At the r2SCAN level, BaLa [P4/nmm, tetragonal] shows a d ln M/d ln V of 1.85.

At the r2SCAN level, Ba2PdTeO6 [C2/m] shows a d ln M/d ln V of 0.11 and a B of 103 GPa.

According to r2SCAN, Cu(HSeO3)2 [P21/c] has a d ln M/d ln V of 0.00.

At the r2SCAN level, Ag$_6$InO$_8$(NO$_3$) [Fmm2, orthorhombic] shows a d ln M/d ln V of -0.07.

At the r2SCAN level, BaFe2Al9 [P6/mmm] shows a d ln M/d ln V of 2.74 and a B of 79.0 GPa. When BaFe2Al9 (P6/mmm) is measured, the bulk modulus is 75 GPa (295 K, synchrotron powder XRD to 7 GPa).

According to r2SCAN, La3Ir [Cmcm] has a d ln M/d ln V of 5.24 and a B of 24.4 GPa.

At the r2SCAN level, Ho$_{10}$Mn$_{13}$C$_{18}$ [I-43m, cubic] (remark: 4f moments left out) shows a d ln M/d ln V of 2.65 and a B of 146 GPa.

At the r2SCAN level, CrMn$_2$FeN [P4/mmm, tetragonal] shows a d ln M/d ln V of 0.72.

According to r2SCAN, Fe$_3$Ni [P4/mmm, tetragonal] has a d ln M/d ln V of 0.44 and a B of 186 GPa.

According to r2SCAN, Sc2MgTi [P4/mmm] has a d ln M/d ln V of 1.31 and a B of 57.6 GPa.

According to r2SCAN, TiNbVMo [F-43m, cubic] has a d ln M/d ln V of 1.44 and a B of 165 GPa.

At the r2SCAN level, La5YMg4 [P4/mmm] shows a d ln M/d ln V of 2.41 and a B of 33.4 GPa.